First-principles data

r²SCAN gives Ni2PdTe4 in Fd-3m a calculated energy gap of 0.0 eV.
HSE gives Ba3Sc2WO9 in P-3m1 a calculated energy gap of 4.0 eV.
HSE predicts that C2HCuN4O2 in P212121 has a calculated energy gap of 1.9 eV.
evGW0@r2SCAN gives ilmenite-type CdSnO3 a calculated energy gap of 2.7 eV. Experiment gives CdSnO3 (R-3) a band gap of 3.07 eV (ilmenite).
PBEsol+DMFT gives TaMoAs2 in Imm2 a calculated energy gap of 0.0 eV.
GGA-PBEsol gives SrAl2O4 in Ama2 a calculated energy gap of 3.8 eV. In the lab, SrAl2O4 (P21) shows a band gap of 6.5 eV.
r2SCAN+rVV10 predicts that Ga2Te in C2/m has a calculated energy gap of 0.0 eV.
r²SCAN predicts that CoV2S4 in C2/m has a calculated energy gap of 0.0 eV.